Calculated properties

Q: What does r2SCAN meta-GGA give for cubic Fe<sub>2</sub>HfSn intermetallic (Fm-3m)?
A: The imaginary part of the dielectric constant due to interband transitions at 3 eV is 16 and the imaginary part of the dielectric constant due to interband transitions at 5 eV is 11.

Q: What does r2SCAN meta-GGA give for orthorhombic strontium silver fluoride SrAg<sub>2</sub>F<sub>4</sub> (Cmmm)?
A: The convex hull distance ΔE<sub>hull</sub> is 80 meV per atom, the cohesion energy is 3.98 eV atom⁻¹ and the mass density is 5.99 g/cc.

Q: What does SevenNet-l3i5 (machine-learned potential) give for tetragonal FeCo<sub>3</sub>Al<sub>4</sub> intermetallic (P4/mmm)?
A: The E<sub>form</sub> is -0.6 eV atom⁻¹.

Task: estimate the DD-RSH-CAM result for N on Te's site in ZnIn2Te3Se (P1) (site 1a at 0.39 0.36 0.73) (remark: further charges may be stable).
Answer: (0/-1) CTL above the VBM 0.70 eV and (0/-1) CTL below the CBM 1.20 eV

Task: estimate the HSE06 hybrid DFT result for orthorhombic nickel iridium oxide NiIrO<sub>4</sub> (Cmmm).
Answer: largest absolute integrated magnetization in any Ni atomic sphere 1.66 μB, largest absolute integrated magnetization in any Ir atomic sphere 0.40 μB and largest absolute integrated magnetization in any O atomic sphere 0.14 μB

Q: What does r2SCAN meta-GGA give for rhombohedral Sr<sub>2</sub>Ca<sub>2</sub>Au<sub>3</sub> intermetallic (R-3m)?
A: The Sr 4d PDOS at E<sub>F</sub> (states/eV/Sr atom) is 1.00, the Ca 3d PDOS at E<sub>F</sub> (states/eV/Ca atom) is 0.77 and the Au 5d PDOS at E<sub>F</sub> (states/eV/Au atom) is 0.046.

Task: estimate the rigid-ion Morse (force field) result for NiAs-type BaO (P63/mmc) (+2% biaxial strain in the (10-10) plane, other dimensions held) (remark: without LO-TO splitting).
Answer: highest Γ-point phonon frequency 439 cm-1
As measured, unstrained BaO (Fm-3m) has a highest zone-centre phonon of 146 cm⁻¹ (infrared TO mode).

Task: estimate the MACE-MPA-0 (machine-learned potential) result for hexagonal calcium silver phosphide CaAgP (P6<sub>3</sub>/mmc).
Answer: volume per atom 21 Å³/atom
Experiment gives CaAgP (P-62m) a volume of 19.93 Å³/atom (diffraction).